Laboratory data

composition, source, cell volume [Å³]
"KCdAu3C6N6 (P312, Z = 1, 205 K, diffraction)", measured, 332.1
"TmTl (Pm-3m, 2 atoms per cell, diffraction)", measured, 49.43
"Rb3Mn2Cl7 (I4/mmm, 24 atoms per cell, diffraction)", measured, 666.6
"SrTiO3 (cubic perovskite, Pm-3m, 5 atoms per cell, ceramic, 298 K, powder XRD)", measured, 59.32
"Ba3ZnTa2O9 (P-3m1, 15 atoms per cell, 300 K, powder X-ray diffraction)", measured, 206.3
"Rh5B4 (hexagonal, P63/mmc, 18 atoms per cell)", measured, 193
"Ho2Ru2O7 (Fd-3m, Z = 8, diffraction)", measured, 1043
"TlPdF3 (Pm-3m, 5 atoms per cell)", measured, 79.56
"NdPH5CO7 (P-1, 30 atoms per cell, 296 K, diffraction)", measured, 338.6
"Li2H2SeO5 (P21, Z = 2, 293 K, diffraction)", measured, 226
"Tl3PO4 (P63, Z = 2)", measured, 310
"C6H7BrN (P-1, Z = 2, 298 K, diffraction)", measured, 332.3
"BaZrO3 (cubic perovskite, Pm-3m, 5 atoms per cell, 295 K, powder XRD)", measured, 73.54
"RbH6C2S2NO4 (P21/c, Z = 4, diffraction)", measured, 773.7
"Mg2Sr (C14, P63/mmc, 12 atoms per cell)", measured, 374.5
"CoS2 (Pa-3, Z = 4)", measured, 169.5
"PrCd (Pm-3m, 2 atoms per cell, powder X-ray diffraction)", measured, 56.36
"Ag2S (high argentite, cubic, Fm-3m, 12 atoms per cell)", measured, 246.4
"Cr2GaC (P63/mmc, 8 atoms per cell, 295 K, powder XRD)", measured, 90.84
"Na2SnF6 (trirutile, P42/mnm, Z = 2)", measured, 258.9
"TbIrGe2 (orthorhombic YIrGe2-type, Immm, 32 atoms per cell, powder, X-ray diffraction)", measured, 603.1
"CeN (rocksalt, Fm-3m, 8 atoms per cell)", measured, 126.7
"NaClO3 (P213, Z = 4, powder, 376 K, X-ray diffraction)", measured, 287
"CuC3N7H4 (P-1, Z = 2, 173 K, diffraction)", measured, 343.7
"DyNiSi (Pnma, 12 atoms per cell, polycrystal, 295 K, powder XRD)", measured, 203.7
"MgP2H12C6O14 (P-1, 35 atoms per cell, diffraction)", measured, 333.9
"CaMg3SiN4 (I41/a, 144 atoms per cell, 293 K, diffraction)", measured, 1755
"YbB12 (Fm-3m, 52 atoms per cell, 110 K, diffraction)", measured, 415.2
"Ca3VN3 (Cmcm, Z = 4, diffraction)", measured, 449.1
"ZnGeAs2 (I-42d, 16 atoms per cell, experimental value quoted from earlier work)", measured, 358.7
"Ba3ZnTa2O9 (hexagonal ordered perovskite, P-3m1, Z = 1, ceramic, sintered 1550 C for 2 h)", measured, 205.6
"Cs3VCO8 (Cm, 26 atoms per cell, 296 K, diffraction)", measured, 491.7